Laboratory data

Sm2Mo4O15 (P-1, Z = 3, diffraction) by measurement -> unit cell volume 970.5 Å³, or 15.40 Å³ per atom
Al23V4 (P63/mmc, Z = 2) by measurement -> unit cell volume 873.3 Å³, or 16.17 Å³ per atom
Tm4CdNi (F-43m, 96 atoms per cell, Guinier powder X-ray diffraction) by measurement -> unit cell volume 2358 Å³, or 24.56 Å³ per atom
La2O3Co2Se2 (tetragonal 2322 layered oxyselenide, I4/mmm, Z = 2, powder, diffraction) by measurement -> unit cell volume 305.1 Å³, or 16.95 Å³ per atom
KNbS2 (P63/mmc, Z = 2, diffraction) by measurement -> unit cell volume 157.2 Å³, or 19.65 Å³ per atom
C5H4O (P-1, Z = 4, 295 K, diffraction) by measurement -> unit cell volume 371 Å³, or 9.27 Å³ per atom
KCuF3 (tetragonal distorted perovskite, I4/mcm, Z = 4, 78 K) by measurement -> unit cell volume 265.7 Å³, or 13.28 Å³ per atom
C10H14Cl6N4Sn (P-1, 35 atoms per cell, 293 K, diffraction) by measurement -> unit cell volume 455 Å³, or 13.00 Å³ per atom
Rb (bcc, Im-3m, 2 atoms per cell, 293 K) by measurement -> unit cell volume 185.7 Å³, or 92.84 Å³ per atom
Mg3P2O8 (P21/c, Z = 2, diffraction) by measurement -> unit cell volume 316.6 Å³, or 12.18 Å³ per atom
Na5Al3F14 (chiolite, P4/mnc, Z = 2, single crystal, 298 K, X-ray diffraction) by measurement -> unit cell volume 511.7 Å³, or 11.63 Å³ per atom
SrMg2 (C14 (MgZn2 type), P63/mmc, Z = 4) by measurement -> unit cell volume 374.9 Å³, or 31.24 Å³ per atom
Cu2Se (cubic, Fm-3m, Z = 4) by measurement -> unit cell volume 200.4 Å³, or 16.70 Å³ per atom
Hf6Ni8Be15 (G phase, Mg6Cu16Si7 type, Fm-3m, Z = 4) by measurement -> unit cell volume 1327 Å³, or 11.44 Å³ per atom
Sr3SiO5 (P4/ncc, 36 atoms per cell, single crystal, single-crystal X-ray diffraction) by measurement -> unit cell volume 515.4 Å³, or 14.32 Å³ per atom
LaOCl (PbFCl type, P4/nmm, Z = 2, 640 K, X-ray powder diffraction) by measurement -> unit cell volume 118.5 Å³, or 19.75 Å³ per atom
GaN (cubic, F-43m, Z = 4) by measurement -> unit cell volume 91.12 Å³, or 11.39 Å³ per atom
V2CoH4C4N2O6 (Pnna, Z = 4, 293 K, diffraction) by measurement -> unit cell volume 889.4 Å³, or 11.70 Å³ per atom
YbAs (Fm-3m, Z = 4, diffraction) by measurement -> unit cell volume 185 Å³, or 23.12 Å³ per atom
Sr2MnClO3 (P4/nmm, Z = 2, diffraction) by measurement -> unit cell volume 218.4 Å³, or 15.60 Å³ per atom
SrTiO3 (cubic perovskite, Pm-3m, 5 atoms per cell, above 105 K) by measurement -> unit cell volume 59.53 Å³, or 11.91 Å³ per atom
Ba2MnMoO6 (rock-salt-ordered double perovskite, Fm-3m, 40 atoms per cell) by measurement -> unit cell volume 547.7 Å³, or 13.69 Å³ per atom
HoIn (CsCl type, Pm-3m, 2 atoms per cell, 298 K) by measurement -> unit cell volume 53.75 Å³, or 26.88 Å³ per atom
LaCuSeO (P4/nmm, Z = 2) by measurement -> unit cell volume 145.6 Å³, or 18.20 Å³ per atom
SrTl (Pm-3m, Z = 1, diffraction) by measurement -> unit cell volume 65.84 Å³, or 32.92 Å³ per atom
Sr2TiO4 (K2NiF4 type, I4/mmm, 14 atoms per cell, X-ray diffraction) by measurement -> unit cell volume 189.7 Å³, or 13.55 Å³ per atom
Nb3Sn (Pm-3n, 8 atoms per cell, diffraction) by measurement -> unit cell volume 149.1 Å³, or 18.64 Å³ per atom
EuRh2Ge2 (CeAl2Ga2 type, I4/mmm, 10 atoms per cell) by measurement -> unit cell volume 183.8 Å³, or 18.38 Å³ per atom
Pr5Co2B6 (R-3m, hexagonal axes, 39 atoms per cell, diffraction) by measurement -> unit cell volume 637.5 Å³, or 16.35 Å³ per atom
KH2C3BrO3 (P21/c, Z = 4, 293 K, diffraction) by measurement -> unit cell volume 542.8 Å³, or 13.57 Å³ per atom
USbTe (tetragonal P4/nmm, P4/nmm, Z = 2, quoted experimental lattice constant) by measurement -> unit cell volume 169.2 Å³, or 28.20 Å³ per atom
NaMgBO3 (C2/c, 24 atoms per cell, 295 K, diffraction) by measurement -> unit cell volume 240.4 Å³, or 10.02 Å³ per atom